DFT results

We ran DFT (r2SCAN) on CoSmGe2 [Cmcm, No. 63] and found that its heat of formation is -0.64 eV per atom. We ran DFT (r2SCAN) on CsCo2P2 [I4/mmm] and found that its length of lattice vector a is 3.669 Å, its lattice parameter c is 14.60 Å, its density is 5.285 g cm⁻³, its mean NN distance is 2.462 Å, its shortest P–X distance (X in the first shell) is 2.182 Å and its largest P–ligand distance in the first coordination shell is 2.182 Å. When Cs2NaAsS4 [C2/m] is calculated with r2SCAN+rVV10, the m_h* along b is 0.69 m_e, the m_h* at 13° from [10−1] is 9.5 m_e and the m_h* at 8° from [101] is 19 m_e. We ran r2SCAN+U on IrCoPrO6 [P312, No. 149] and found that its average electron effective mass is 11.00 m_e. When Sn3Y2 [P4/m, No. 83] is calculated with DFT (r2SCAN), the spectral width of the indefinite-permittivity range is 0.00 eV and the mean imaginary dielectric constant ε₂ due to interband transitions at wavelengths of 800 to 2500 nm is 43. When V7Si [I4/mmm, No. 139] is calculated with DFT (r2SCAN), the orbital-resolved DOS at E_F for V 3d (eV⁻¹ per V atom) is 1.32. We ran DFT (r2SCAN) on RhMg2P [Amm2, No. 38] (remark: metallic, and in good metals electrons carry most of the heat) and found that its B/G is 3.11, its longitudinal acoustic velocity is 5.20 km/s, its transverse speed of sound is 2.47 km/s, its average elastic wave velocity v_m is 2.78 km/s, its θ_D is 321 K and its minimum lattice contribution to the thermal conductivity is 0.85 W m⁻¹ K⁻¹. We ran DFT (r2SCAN) on AuCu2Pd [P4/mmm, No. 123] and found that its number of 4d electrons per palladium atom in filled states is 9.5, its mean energy of the filled palladium 4d states measured from the Fermi level is -2.59 eV, its number of 3d electrons per copper atom in filled states is 9.8, its mean energy of the filled copper 3d states measured from the Fermi level is -2.26 eV, its number of 5d electrons per gold atom in filled states is 9.7 and its mean energy of the filled gold 5d states measured from the Fermi level is -4.73 eV. When Sr5Br8Cl2 [P4/n, No. 85] is calculated with r2SCAN+rVV10, the cell volume per atom is 30.3 Å^3/atom. When In3P2As [Pmn21, No. 31] is calculated with DFT (r2SCAN), the lowest optical-branch frequency at the BZ center (negative for an imaginary mode) is 45.47 cm^-1, the lattice thermal conductivity at 300 K, averaged over x, y and z is 30.19 W m⁻¹ K⁻¹ and the lattice thermal conductivity (κ_xx + κ_yy + κ_zz)/3 at 300 K with one isotope per element is 30.28 W m⁻¹ K⁻¹. When RbCO2N5 [Cc, No. 9] is calculated with DFT (r2SCAN), the phonon free energy F_ph(50 K) is 115 meV atom⁻¹, the phonon free energy F_ph(100 K) is 111 meV atom⁻¹, the phonon free energy F_ph(200 K) is 98 meV atom⁻¹, the phonon free energy F_ph(298 K) is 79 meV atom⁻¹, the phonon free energy F_ph(600 K) is -7 meV atom⁻¹ and the phonon free energy F_ph(1000 K) is -167 meV atom⁻¹. We ran r2SCAN+rVV10 on P63mc CdSe(10-10) on F-43m BP(100) and found that its W_sep is 1.27 J/m², its shortest film–substrate distance is 1.97 Å and its interfacial dipole is 0.346 eV. When Hf4Ni2SbP [Pm] is calculated with DFT (r2SCAN), the worst-axis resistivity scaling figure of merit ρ_0 × λ is 50.1 ×10⁻¹⁶ Ω m². When Rh9Y2Ba [R-3m, No. 166] is calculated with DFT (r2SCAN), the g(E_F) is 0.97 per eV per atom. We ran DFT (r2SCAN) on Zn3Rh [I4/mmm, No. 139] and found that its electric field gradient V_zz at Rh is -0.90 ×10²¹ V/m² and its Rh-site field-gradient asymmetry parameter is 0.00. We ran DFT (r2SCAN) on α-Cu2BaS2 and found that its mean linear CTE at 300 K is 23.0 ×10⁻⁶ K⁻¹, its Gruneisen constant at 300 K is 2.37, its thermal pressure coefficient at 300 K is 4.8 MPa/K, its zero-point lattice expansion ΔV/V is 0.68 % of volume, its equilibrium volume at 300 K is 19.69 Å^3/atom and its ρ(300 K) is 5.54 g cm⁻³. Experimentally, it has a volume of 19.67 Å³/atom (diffraction).